First-principles data

Calculations on BaCa5Zn6 (space group Cmmm) with DFT-r2SCAN yield a shear modulus of 19.3 GPa, a Young's modulus of 48.3 GPa, a Poisson ratio of 0.25, a density of 3.89 g/cm³, a hydrostatic bulk modulus of 32.9 GPa and a universal anisotropy index of 0.47.

Calculations on Rb3Mo10O30 (space group C2/m) with DFT-HSE06 yield a calculated band gap of 0.00 eV.

With DFT-r2SCAN, we obtain for BaLaIn6 (space group Pmm2) a shear modulus of 17.3 GPa, a Young's modulus of 45.8 GPa, a Poisson ratio of 0.32, a density of 6.82 g/cm³, a hydrostatic bulk modulus of 42.4 GPa and a universal anisotropy index of 0.39.

With r2SCAN+U, we obtain for FeSiO3 (space group C2/c) an elastic constant (C11) of 173 GPa, an elastic constant (C12) of 70.6 GPa, an elastic constant (C13) of 60.1 GPa, an elastic constant (C22) of 146 GPa, an elastic constant (C23) of 79.5 GPa and an elastic constant (C33) of 270 GPa.

With DFT-r2SCAN, we obtain for CoNi2ZnN (space group P4/mmm) a states at the Fermi level per eV per atom of its element (Co 3d) of 0.65, a states at the Fermi level per eV per atom of its element (Ni 3d) of 0.37, a states at the Fermi level per eV per atom of its element (Zn 3d) of 0.004 and a states at the Fermi level per eV per atom of its element (N 2p) of 0.15.

Calculations on La5Rh2Bi (space group I4/mcm) with DFT-r2SCAN yield an electrons per atom (filled shells, La 5d) of 2.1, a band centre from the Fermi level (filled shells, La 5d) of -1.90 eV, an electrons per atom (filled shells, La 4f) of 0.2, a band centre from the Fermi level (filled shells, La 4f) of -1.71 eV, an electrons per atom (filled shells, Rh 4d) of 8.3 and a band centre from the Fermi level (filled shells, Rh 4d) of -2.53 eV.

With r2SCAN+U, we obtain for Sr2La2TaNbV2O12 (space group Pc) a calculated band gap of 1.10 eV.

Calculations on La4N2O3 (space group C2/m) with EV93 (remark: doubtful) yield a hole mass (harmonic mean over directions) of 1.406 m_e.

With DFT-r2SCAN, we obtain for Ni6Cu5Zn (space group Immm) a states at the Fermi level of 0.78 per eV per atom.

Calculations on the Si1−xGex (x = 0.1875)–Si1−xGex (x = 0.03125) heterointerface on Si(001) with HSE06 + SOC yield an electron barrier from the first layer into the second of -0.0470 eV, a hole barrier from the first layer into the second of 0.164 eV, a calculated first layer's gap of 0.980 eV and a calculated second layer's gap of 1.10 eV.

Calculations on beta-VO(SO4) with r2SCAN+U yield a net moment of 0.00 μB per atom.

Calculations on C12H14CuF3O2 (space group P-1) with r2SCAN+rVV10 yield a distance to the next valence band of 0.01 eV.

With DFT-r2SCAN, we obtain for LaRhPdGe2 (space group P4/nmm) a volume of 19.0 Å³ per atom.

Calculations on Hf2InN (space group R-3m) with DFT-HSE06 yield a lowest optical phonon at the zone centre (negative if imaginary) of 83.94 cm⁻¹.

Calculations on BaY3 (space group P4/mmm) with DFT (LDA) (remark: doubtful: it includes the strain energy of another functional's geometry) yield an energy of formation of 0.19 eV per atom.

Calculations on WOs3 (space group P63/mmc) with DFT-r2SCAN yield a states at the Fermi level of 0.79 per eV per atom.

Calculations on Fe2Ni9Au (space group P4/mmm) with DFT-r2SCAN yield an electrons per atom (filled shells, Fe 3d) of 6.6, a band centre from the Fermi level (filled shells, Fe 3d) of -3.66 eV, an electrons per atom (filled shells, Ni 3d) of 8.8, a band centre from the Fermi level (filled shells, Ni 3d) of -2.25 eV, an electrons per atom (filled shells, Au 5d) of 9.6 and a band centre from the Fermi level (filled shells, Au 5d) of -5.44 eV.

Calculations on Rb2CdPuO6 (space group Fm-3m) with DFT-r2SCAN yield a states at the Fermi level per eV per atom of its element (Cd 4d) of 0.076, a states at the Fermi level per eV per atom of its element (Pu 6d) of 0.006, a states at the Fermi level per eV per atom of its element (Pu 5f) of 0.32 and a states at the Fermi level per eV per atom of its element (O 2p) of 0.47.

Calculations on the (10-10) face of CoSb2O6 (space group P-31m) (d_slab = 9.0 Å) with HLE16 (remark: not the ground state) yield a largest spin moment on one atom of 2.641 μB.

With r2SCAN+D3(BJ), we obtain for TiTe2 (space group P63mc) (+3% equibiaxial strain in (0001)) a lowest optical phonon at the zone centre (negative if imaginary) of 20.56 cm⁻¹.

Calculations on TiW3CN3 (space group P3m1) with DFT-r2SCAN yield an energy of formation of -0.43 eV per atom.

With r2SCANh, we obtain for LiYF4 (space group I41/a) a bulk modulus of 88 GPa. In experiments on LiYF4 (I41/a), the bulk modulus is 81 GPa (Voigt average of ultrasonic elastic constants).

With DFT-HSE06, we obtain for a defect pair of a boron substitutional on silicon and a silicon monovacancy in beta-SiC (remark: B_Si–v_Si can rearrange into a lower defect; shallow levels aren't counted) a lowest stable charge of -2 e.

With DFT-r2SCAN, we obtain for WNi4Pt (space group F-43m) a shear modulus of 132 GPa, a Young's modulus of 341 GPa, a Poisson ratio of 0.29, a density of 14.4 g/cm³, a hydrostatic bulk modulus of 276 GPa and a universal anisotropy index of 0.03.